Formula	Space group	System	Functional	Result	measured
rhombohedral CrZr₆I₁₂	R3̄, no. 148	-	r²SCAN+rVV10	minimum Cr–Zr interatomic distance 2.46 Å; minimum Zr–I interatomic distance 2.91 Å	-
ZrPd9Sn2	P4/mmm	-	DFT (r2SCAN)	K0 172 GPa	-
L12 CrPt3	Pm-3m	+1.5% biaxial strain in the (110) plane	DFT (PBEsol)	density of states N(E) averaged over approximately EF ± 0.2 eV 1.216 states/eV per atom; average electron speed at the Fermi level 2.911 10⁵ m/s; degree of spin polarisation around EF 58.19 %; maximum site-projected spin moment 2.712 μ_B; strain-induced change in total energy 9.335 meV atom⁻¹; direction-averaged in-plane stress σip (positive for tension) 6.795 GPa	unstrained CrPt3 (Pm-3m): ordered moment 2.88 μB (for Cr, polarized neutron diffraction)
monoclinic C₁₂H₁₆Cl₂O₂	P2₁/c, no. 14	-	r²SCAN+rVV10	E_hull 174 meV atom⁻¹; cohesive energy 4.55 eV/atom; density ρ 1.45 g cm⁻³	-
MgGaAl	P-6m2	-	DFT (r2SCAN)	ħω_p 8.91 eV; rms Fermi velocity ⟨v_F²⟩^(1/2) 12.9 ×10⁵ m/s; ρλ 8.56 ×10⁻¹⁶ Ω m²; minimum plasma energy ħω_p 8.61 eV; maximum plasma frequency 9.05 eV; product of bulk resistivity and mean free path (ρ0λ) along the optimal axis 8.37 ×10⁻¹⁶ Ω m²	-
triclinic C₆H₆NO₈PrS	P1̄, no. 2	300 K	r²SCAN+rVV10	100 × F_cubic/F_harmonic at classical thermal displacements 13; four-phonon scattering as a percentage of all scattering of heat-carrying phonons 17; percentage contribution of tunneling to thermal conductivity 20	-
BiNiNbO5	P-1	-	r²SCAN+U	density of states effective mass for electrons 3.7 m_0; effective DOS Nc (T = 300 K) 1.7e+20 cm⁻³; spacing of the two lowest conduction bands in the spin channel of the CBM 0.03 eV; valence-band hole effective mass 3.0 m_0; mh* (DOS) 4.3 m_0; effective density of states for holes at T = 300 K 2.2e+20 cm⁻³	-
cubic ZrMnCoGe	F4̄3m, no. 216	biaxial ε∥ = +1.5%, (001) plane	hybrid DFT (HSE06)	theoretical energy band gap 1.08 eV	-
triclinic Ag₆Al₅	P1, no. 1	-	DFT (r2SCAN)	ħω_p 5.62 eV; rms Fermi velocity ⟨v_F²⟩^(1/2) 8.06 ×10⁵ m/s; ρλ 13.5 ×10⁻¹⁶ Ω m²; minimum plasma energy ħω_p 5.00 eV; maximum plasma frequency 6.34 eV; product of bulk resistivity and mean free path (ρ0λ) along the optimal axis 11.0 ×10⁻¹⁶ Ω m²	-
Co3V(PO4)4	Pm	-	r²SCAN+U	K0 67 GPa	-
hexagonal magnesium germanium nitride (MgGeN₂)	P6₃/mmc, no. 194	-	DFT (r2SCAN)	mean atomic volume 13.9 Å3/atom	-
monoclinic MoSSe	P2₁/m, no. 11	-	r²SCAN+rVV10	enthalpy of formation -0.79 eV/atom	-